Calculated properties

Calculations on CuNiF2 (space group R-3m) with r²SCAN+U+rVV10 (remark: has imaginary modes; without LO-TO splitting) yield a highest optical phonon frequency at Γ of 472 1/cm.
Calculations on ordered TiS$_{0.5}$SeTe$_{0.5}$ (space group P3m1) with rVV10 (remark: without LO-TO splitting) yield a highest optical phonon frequency at Γ of 334 1/cm.
With r²SCANh, we obtain for cubic europium titanate a bulk modulus B of 201 GPa. In the lab, it shows a bulk modulus of 180.9 GPa (cubic perovskite, powder, 300 K, high-pressure x-ray diffraction).
Calculations on GaPd$_2$Sr (space group P6$_3$/mmc) with HSEsol yield a computed bandgap energy of 0.00 eV.
Calculations on PtRhTa$_6$ (space group Pm-3) with DFT (r2SCAN) yield an average volume per atom of 17.1 Å^3/atom.
With DFT (r2SCAN), we obtain for PdRhSi (space group F-43m) an absorption cross section per particle volume (C$_{abs}$/V) for a small sphere immersed in water, 400 to 700 nm of 20 μm²/μm³ and an absorption cross section per particle volume (C$_{abs}$/V) for a small sphere immersed in water, 700 to 1350 nm of 6.5 μm²/μm³.
Calculations on Cc Cu2SnS3(010) on Fm-3m GeTe(110) with r²SCAN+rVV10 with HSE06 band edges yield a VBO (Cu$_2$SnS$_3$ relative to GeTe) of -1.01 eV and a CBO (Cu$_2$SnS$_3$ relative to GeTe) of -0.688 eV.
With DFT (r2SCAN), we obtain for BaSrCu4 (space group Immm) a hyperbolic bandwidth of 0.00 eV and an avg. Im ε$_{inter}$ for λ from 800 to 2500 nm of 26.
Calculations on Hf$_2$PtS$_5$Se (space group P3m1) (under uniaxial strain of -1% in the [1-100] direction) with HSE06+D3(BJ) yield a computed minimum direct band gap of 2.020 eV, an energy relative to the unstrained structure of 1.028 meV per atom and a longitudinal stress in uniaxial tension (+) or compression (−) of -1.624 GPa.
Calculations on TaCo8 (space group I4/mmm) with r²SCAN+rVV10 yield a computed bandgap energy of 0.00 eV.
With r²SCAN+rVV10, we obtain for SiC(110) [F-43m] covered by rhombohedral BiFeO$_3$(11-20) a work of separation of 3.54 J/m^2, a shortest film–substrate distance of 1.65 Å and an interface dipole Δ of -0.93 eV.
Calculations on Pb2TiVO6 (space group I4mm) with r²SCAN+U shifted to the HSE06 gap yield a direct absorption onset at α = 1 μm⁻¹ of 3.42 eV, a computed optical absorption onset relative to E$_g$ of 0.08 eV, a direct absorption onset at α = 10 μm⁻¹ of 4.16 eV, a direct optical absorption coefficient α at λ = 589 nm of 0.00 per μm and an ideal solar cell efficiency for a 0.5 μm thick absorber with direct absorption only of 1.1 %.
Calculations on Al$_3$As$_4$In$_3$P$_2$ (space group Cm) (at 0.5 GPa) with PET-MAD-S 1.6 (machine-learned potential) yield an average volume per atom of 24.5 Å^3/atom.
Calculations on Ni$_5$Si$_3$U (space group P4/mmm) with DFT (PBEsol) yield a bulk modulus B of 189 GPa.
Calculations on NaLi3Be2Te3S (space group Cm) with DFT (PBEsol) yield an average volume per atom of 20.7 Å^3/atom.
Calculations on quadruple perovskite Cu$_3$Mn$_4$O$_{12}$Sm with r²SCAN+U yield a zz component of the Sm electric-field-gradient tensor in its principal axis system of 0.00 ×10²¹ V/m², a zz component of the Cu electric-field-gradient tensor in its principal axis system of -9.71 ×10²¹ V/m², a quadrupole asymmetry parameter for copper of 0.23, a magnitude of the Cu quadrupole coupling constant of 51.7 MHz, a highest-frequency Cu NQR line of 26.1 MHz and a zz component of the Mn electric-field-gradient tensor in its principal axis system of -1.10 ×10²¹ V/m².
With r²SCAN with HSE06 band edges, we obtain for rubidium lithium molybdate (space group Cc) (remark: only lower bounds) an E$_C$ − E$_F$ at the n-type dopability limit of 0.55 eV.
With hybrid DFT (HSE06), we obtain for Hf2VRu (space group P4/mmm) (remark: not the ground state) a computed bandgap energy of 0.00 eV.
With hybrid DFT (HSE06), we obtain for brookite (titanium dioxide) a magnetic moment of 0.00 Bohr magnetons per atom.
With DFT (r2SCAN), we obtain for BiGdO$_6$RaSr (space group C2/c) a zz component of the Gd electric-field-gradient tensor in its principal axis system of -5.08 ×10²¹ V/m², a quadrupole asymmetry parameter for gadolinium of 0.42, a magnitude of the Gd quadrupole coupling constant of 156 MHz, a highest-frequency Gd NQR line of 80.3 MHz, a zz component of the Bi electric-field-gradient tensor in its principal axis system of -4.56 ×10²¹ V/m² and a quadrupole asymmetry parameter for bismuth of 0.05.
Calculations on Pb$_2$PuRb$_3$S$_6$ (space group C2/m) with r²SCAN+rVV10 yield a hole mass along the b-axis of 0.77 mₑ, a hole effective mass along the a axis of 0.81 mₑ and a m$_h$* (⊥ ab plane) of 41 mₑ.
Calculations on a $\mathrm{Hg_{Zn}}$ center in RuZn$_2$Zr$_3$ (space group P-3m1) (1 out of 12) with DFT (r2SCAN) yield an energy of substitution of 0.55 eV.
Calculations on vanadium dioxide (space group P2$_1$/c) with r²SCAN+U yield a Curie point T$_c$ of 195 K, a mean-field transition temperature T$_{MF}$ of 266 K, a Weiss temperature of 262 K, a total magnon bandwidth W$_{mag}$ of 243 meV, a spin wave stiffness D of 246 meV Å² and an exchange stiffness of 3.2 pJ/m. In experiments on VO2 (phase not stated), the Curie-Weiss temperature is -629 K (metallic phase above 340 K, magnetic susceptibility).
With r²SCAN+rVV10, we obtain for Ra(OH)2·3H2O (space group Pnma) a mean Bader charge on radium atoms of 1.72 e, a mean Bader charge on oxygen atoms of -1.32 e and a mean Bader charge on hydrogen atoms of 0.61 e.
Calculations on ordered CdGeAs$_{0.5}$P$_{1.5}$ (space group C2) with DFT (r2SCAN) (remark: signs depend on the cell's orientation) yield a piezoelectric stress coefficient e$_{34}$ of 0.02 C/m² and a piezoelectric stress coefficient e$_{36}$ of 0.09 C/m².
Calculations on Cl$_4$I$_2$K$_2$Mo (space group C2/m) with r²SCAN+U+rVV10 yield an electron density-of-states effective mass of 3.8 mₑ, a N$_C$ (300 K) of 1.9e+20 cm^-3, a splitting between the lowest CB and the next like-spin CB of 1.13 eV, a hole effective mass m$_p$* of 3.2 mₑ, a hole DOS effective mass of 3.1 mₑ and a N$_V$ (300 K) of 1.4e+20 cm^-3.
Calculations on a $\mathrm{Mn_{Cu}}$ center in Ag$_3$Cl$_4$Cu (space group I-42m) (1 out of 4) with WC (remark: doubtful: the moment doesn't fit the electron count, so bands are partly filled on this k-mesh) yield a net magnetic moment of the simulation cell (spin only) of 4.837 μB and a largest local magnetic moment (spin contribution) of 4.171 μB.
With DFT (PBEsol), we obtain for LaIrGe (space group P63/mmc) a bulk resistivity at room temperature of 71.5 μΩ·cm.
Calculations on Ga$_5$Rh$_9$Y$_4$ (space group R-3m) with DFT (r2SCAN) yield an interband part of Im ε(ω) at a photon energy of 0.5 eV of 78, an interband part of Im ε(ω) at a photon energy of 0.75 eV of 56, an interband part of Im ε(ω) at a photon energy of 1 eV of 44, an interband part of Im ε(ω) at a photon energy of 1.25 eV of 36, an interband part of Im ε(ω) at a photon energy of 1.5 eV of 30 and an interband part of Im ε(ω) at a photon energy of 2 eV of 22.
With r²SCAN+rVV10, we obtain for Te$_9$V$_2$ (space group C2/c) a hull distance of 89 meV per atom, an E$_{coh}$ per atom of 3.16 eV/atom, a theoretical density of 5.97 g/cm³ and a formation enthalpy with spin-orbit coupling of -0.205 eV/atom.
With r²SCAN+rVV10, we obtain for a-Zr$_{0.93}$Y$_{0.07}$O$_{1.965}$ (remark: a learned potential made the glass; this method failed its lab check; its conductivities tend to be low) a k$_{AF}$ (T = 300 K) of 1.07 W/m-K and a thermal diffusivity at 300 K of 0.420 mm²/s.
With DFT (r2SCAN), we obtain for Co$_2$Ni$_{15}$Y$_2$ (space group R-3m) a DOS at E$_F$ of 0.99 per eV per atom.